DFT results

CdHfF6 (Fm-3m) | DFT (r2SCAN) | density ρ: 4.50 g/cm3
Cs2Sn2O3 (R-3m) | DFT (r2SCAN) | cell volume per atom: 26 A^3/atom; vs experiment: Cs2Sn2O3 (Pnma): volume 26.63 Å³/atom (diffraction)
barium hydride (Fm-3m) | DFT-LDA (remark: without LO-TO splitting) | highest Γ-point phonon frequency: 781 1/cm
AlB2N2P (P3m1), biaxially strained by -3% in the (0001) plane, cell otherwise fixed | HSEsol (remark: doubtful: the gap is so narrow that the bands may be crossed or inverted) | calculated band-gap energy: 0.1 eV
Li4ZnO3 (Pmn21) | r2SCAN+rVV10 | cell volume per atom: 9 A^3/atom
hcp ruthenium (P63/mmc), (0001) plane strained biaxially by +1% | GFN1-xTB (tight binding) | frequency of the lowest Γ-point optical mode (negative values denote imaginary frequencies): 156.2 1/cm
Ba6Ho3AlO12 (P2/c) | hybrid DFT (HSE06) | density ρ: 6.98 g/cm3 | formation energy ΔEcp relative to the most competing phases: 58 meV per atom
YPt6B2 (R-3m), (0001) facet | learned potential, on a structure that it relaxed and DFT didn't | MLIP adsorption energy E_ads of C at the MLIP-relaxed geometry: 3.53 eV | CH3 adsorption energy from relaxation with a machine-learned potential: 0.20 eV | difference in adsorption energies (C minus CH3) from geometry optimisation with a machine-learned force field: 3.33 eV
SrCaZr2O6 (R3), window: 120 400 | DFT (PBEsol) (remark: with a line 86% as strong at 232 cm⁻¹) | phonon frequency ω of the strongest Raman-active mode with 120 < ω < 400 cm⁻¹: 207 1/cm
Ca5OSe4 (I4/mmm) | SevenNet-l3i5 (machine-learned potential) | frequency of the lowest Γ-point optical mode (negative values denote imaginary frequencies): -165.7 1/cm
TiMnCo4Si2 (P4/mmm) | DFT (PBE) | magnetization M: 0.9 Bohr magnetons per atom
SmRu (Pm-3m) | DFT (PBE) | density ρ: 10.01 g/cm3 | formation energy ΔEcp relative to the most competing phases: 98 meV per atom | DOS at the Fermi level: 0.65 per eV per atom
Sr2ZrGeO6 (I4/m) | DFT (r2SCAN) | cell volume per atom: 12 A^3/atom
BeZnSe2 (P3m1) | DFT (PBE) | cell volume per atom: 20 A^3/atom
KCo2Te2 (I4/mmm) | DFT (r2SCAN) | density ρ: 5.43 g/cm3 | E_coh: 3.32 eV/atom | DOS at the Fermi level: 0.315 per eV per atom
Pd2IrTe4 (P2/m) | r2SCAN+rVV10 | density ρ: 9.44 g/cm3 | formation energy ΔEcp relative to the most competing phases: 60 meV per atom | E_coh: 4.09 eV/atom | DOS at the Fermi level: 0.46 per eV per atom
AlB2-type scandium diboride | DFT (PBEsol) | ρph(300 K) in the ab plane: 7.466 μΩ cm | e-ph resistivity at room temperature (I ∥ c): 8.694 μΩ cm | EPC constant λ: 0.303 | electronic MFP λe (T = 300 K): 13.82 nm; vs experiment: resistivity 15 μΩ cm (295 K), resistivity 55 μΩ cm (293 K, approximate, read from a figure)
Nb3WAl2C2 (P3m1) | DFT (r2SCAN) | cell volume per atom: 14 A^3/atom
Nb2CrFe (P4/mmm), (110) surface, 8.6 Å film | MACE-MPA-0 (machine-learned potential) | surface formation energy: 2.1 J m⁻²
Mo2ClF5 (I41md) | r2SCAN+U | density ρ: 2.99 g/cm3 | formation energy ΔEcp relative to the most competing phases: 40 meV per atom
Co3Rh (P63/mmc) | DFT (r2SCAN) | density ρ: 9.97 g/cm3 | formation energy ΔEcp relative to the most competing phases: 11 meV per atom | E_coh: 4.90 eV/atom | DOS at the Fermi level: 0.71 per eV per atom
RhIrPt (P3m1) | DFT (r2SCAN) | cell volume per atom: 14 A^3/atom
fluorite-type PtGa2 (Fm-3m) | DFT (PBEsol) | cell volume per atom: 17 A^3/atom; vs experiment: volume 17.21 Å³/atom (diffraction)
KCu2NbSe4 (Ama2) | DFT (r2SCAN) | reaction energy for release of solid selenium: 0.84 eV per Se atom | weight loss as selenium in the first decomposition step: 13.7 %
WSTe (R3m), 2D sheet, layer number N = 1 | optB86b-vdW | energy of cleavage: 0.5 J m⁻²
silicon carbide (P-6m2) | PET-OMAD-S (machine-learned potential) | isotropic shear modulus μ (Hill approximation): 137.7 GPa | E_Hill: 333.3 GPa | stiffness matrix element C11: 438.6 GPa | stiffness matrix element C12: 105.3 GPa | stiffness matrix element C13: 24.31 GPa | stiffness matrix element C33: 542.1 GPa; vs experiment: SiC (6H, P63mc): Young's modulus 450 GPa (approximate value); SiC (hexagonal (α)): shear modulus 192 GPa (ceramic, 293 K, high purity, hot-pressed powder)
MgZn2Se3 (I-4m2) | PET-OMAD-S (machine-learned potential) | stiffness matrix element C44: 28.29 GPa | Poisson's ratio νH in the Hill approximation: 0.329 | longitudinal wave speed cL in a polycrystal: 4.295 km/s | shear sound speed (polycrystalline): 2.170 km/s | elastic Debye temperature θD: 252.5 K
AgBr2 (P-1) | HSEsol | cell volume per atom: 29 A^3/atom
kalsilite (KAlSiO4) (P63) | r2SCAN0 | calculated direct gap Eg^dir: 7.54 eV | density ρ: 2.64 g/cm3 | formation energy ΔEcp relative to the most competing phases: -54 meV per atom; vs experiment: density 2.61 g/cm³ (kalsilite)
Ba3Fe4CrO12 (C2) | r2SCAN+U | density ρ: 4.47 g/cm3
VNi2Ir (Pmmn) | DFT (r2SCAN) | E_f: -0.3 eV/atom
Li2AgSn (F-43m) | DFT (r2SCAN) | magnetization M: 0.0 Bohr magnetons per atom